Simulation summary

Crystal	Space group	Case	measured	Functional	Volume [Å³/atom]
KIBr	Cm	-	-	r²SCAN	42.6
LaMgSi3	Cmcm	-	-	r²SCAN	20.6
ReTe2	P-1	-	-	r2SCAN+rVV10	26.0
CsCl-type ZnO	-	-	ZnO (P63mc): volume = 11.90 Å³/atom (293 K, diffraction)	optPBE-vdW	9.8
CrMoNb2	Imma	-	-	r²SCAN	15.8
ZrSiC2	P3m1	-	-	r²SCAN	13.4
ordered Cd0.8Hg0.2Te	R3m	-	-	LDA	32.6
Cd5ZnS2Te4	Cm	+3% biaxial strain in the (001) plane	-	HSE	31.8
ordered In0.6Al0.4P	Cm	-	-	SOGGA	23.1
ordered Sn0.25Si0.75O2	P3	-	-	rigid-ion Morse (force field)	18.5
SnNb4Sc4Ge3	I4mm	-	-	GGA-PBEsol	19.1
CsCl-type RuV	-	+3% uniaxial strain along [111]	unstrained RuV (Pm-3m): volume = 13.50 Å³/atom (diffraction)	HISS	13.1
Ca6IrAg5	Cmmm	-	-	r²SCAN	23.9
Ga2AgCu2	Cmmm	-	-	r²SCAN	15.2
SrB2F8	P-3m1	-	SrB2F8 (Pbca): volume = 14.03 Å³/atom (296 K, diffraction)	r2SCAN+rVV10	12.5
Bi2Ba6O11	P1	no spin	-	r²SCAN	18.6
Fe3MgB2	P6_422	-	-	r²SCAN	10.4
Ag7AsS6	P2_13	-	volume = 20.52 Å³/atom (diffraction)	revTPSS	20.1
Mg8SeSTe6	Pm	-	-	GGA-PBEsol	30.8
orthorhombic Cu2GeSe3	Imm2	-1% biaxial strain in the (010) plane	unstrained Cu2GeSe3 (Cc): volume = 21.48 Å³/atom (293 K, diffraction)	PET-OMat-S (machine-learned potential)	22.0
RuMgSc2C	P4/mmm	-	-	r²SCAN	16.7
TaTiGeSi3	C2	-	-	r²SCAN	14.6
Tl2AuTi	P4/mmm	-	-	LAK	22.4
AgLaLi2I6	P-3m1	-	-	r²SCAN	53.0
Pb3O5S	Cmc2_1	-	-	r2SCAN+rVV10	17.2
Ta6RhSb	P-4m2	2 + 2 superlattice	-	MACE-MPA-0 (machine-learned potential)	17.7
ZrSr3O5	Pnma	-	-	r²SCAN	16.2
BaPd2Zn5	Immm	-	-	GGA-PBEsol	18.7
In4Ga3P3As4	R3m	-3% uniaxial strain along [0001]	-	HSE	24.5
GaGeBi2	Fm-3m	-	-	SevenNet-l3i5 (machine-learned potential)	25.7
Mn5O8	C2/m	-	volume = 10.42 Å³/atom (diffraction)	r2SCANh	10.3
AuBr3	P-1	-	AuBr3 (P21/c): volume = 30.66 Å³/atom (diffraction)	r2SCAN+D3(BJ)	30.8